Simulation summary

Crystal, Symmetry, Case, Theory, Remark, Result, measured
Sr2RuN2, No. 139, -, r2SCAN+rVV10, -, cell volume per atom 18.9 Å3/atom, -
cubic barium zirconate, -, -, DD-RSH-CAM, -, theoretical fundamental gap at the DD-RSH-CAM level 5.84 eV, "band gap 5.0 eV (perovskite, powder, optical spectroscopy)"
molybdenum ditelluride, No. 11, isolated Al impurity, r2SCAN+rVV10, it replaces Mo; with a chemical potential of -0.87 eV for the replaced atom, ΔH_sol (elemental solute reference) 0.28 eV, -
Na2ZrMo3O12, No. 15, -, r²SCAN, -, shear modulus of elasticity 29.6 GPa; E 75.4 GPa; lateral contraction ratio ν 0.27; density 4.56 g/cc; bulk modulus 53.4 GPa; A^U 0.79, -
a-Si–N (42.9 at.% Si and 57.1 at.% N), -, Cu interstitial defect, HSE06, this method failed its lab check in oxides; a learned potential made the glass, standard deviation of the (+1/0) trap level above E_V among sites 0.44 eV; standard deviation of the (0/-1) trap level above E_V among sites 0.37 eV; standard deviation of the (+1/-1) trap level above E_V among sites 0.40 eV, -
Er8Mn3Mo5O28, No. 5, -, r2SCAN+U, 4f moments left out; the magnetic order is undecided, net spin moment 0.00 Bohr magnetons per atom, -
La2Y3Ga4, No. 14, -, r²SCAN, -, ΔH_f -0.69 eV per atom, -
Ti3NbMn, No. 12, -, r²SCAN, -, imaginary part of the interband dielectric function at 3 eV 21; imaginary part of the interband dielectric function at 5 eV 9.8, -